DFT results

Ba2Au4GaGe3 (space group P-4m2) by r²SCAN → bulk modulus B_0 74 GPa
Y2W2Se9 (space group P-1) by GGA-PBEsol → bulk modulus B_0 38 GPa
HfTa2Fe3 (space group P4/mmm) by PET-OMat-S (machine-learned potential) → bulk modulus B_0 189 GPa
Ba2Au2Bi (space group Immm) by r2SCAN+rVV10 → bulk modulus B_0 45 GPa
Co3Ir2 (space group C2/m) by r²SCAN → bulk modulus B_0 214 GPa
Y2Co3Al9 (space group Cmcm) by r²SCAN → bulk modulus B_0 120 GPa
Mo15Se19 (space group R-3c) by r²SCAN → bulk modulus B_0 35 GPa
C6H16N2O6P2Pb (space group C2/c) by r2SCAN+rVV10 → bulk modulus B_0 25 GPa
C4H2O3Cl2 (space group P-1) by r2SCAN+rVV10 → bulk modulus B_0 13 GPa
B-tantalum(V) oxide (space group C2/c) by r²SCAN → bulk modulus B_0 139 GPa
Ti3NiIr2ZnAl2 (space group Amm2) by r²SCAN → bulk modulus B_0 181 GPa
Nb8W2Mo (space group C2/m) by r²SCAN → bulk modulus B_0 203 GPa
WCu3 (space group Immm) by PET-OMat-S (machine-learned potential) → bulk modulus B_0 190 GPa
Y4GeBiSe2 (space group P2/m) by r2SCAN+rVV10 → bulk modulus B_0 72 GPa
Pb5CdSe3S3 (space group P4/mmm) by PET-MAD-S 1.6 (machine-learned potential) → bulk modulus B_0 51 GPa
Ti3Ru2Pt (space group P4/mmm) by r²SCAN → bulk modulus B_0 221 GPa
SrAg3Al2 (space group P6/mmm) by MACE-MPA-0 (machine-learned potential) → bulk modulus B_0 54 GPa
TlSmSe2 (space group R-3m) by r2SCAN+rVV10 → bulk modulus B_0 44 GPa
Ti4ON4 (space group Cmcm) by r²SCAN → bulk modulus B_0 256 GPa
Zr4C3P (space group R-3m) by GGA-PBEsol → bulk modulus B_0 206 GPa
Ta4VSi3 (space group I4/mcm) by r²SCAN → bulk modulus B_0 225 GPa
NaCaGd2Y3O5Br2Cl4 (space group Cm) by r²SCAN → bulk modulus B_0 27 GPa
AgHg2ScSe3S (space group Cm) by GGA-PBEsol → bulk modulus B_0 54 GPa
SnSe (space group P21/m) by r²SCAN → bulk modulus B_0 24 GPa [expt.: SnSe (Pnma): bulk modulus 31 GPa (isothermal)]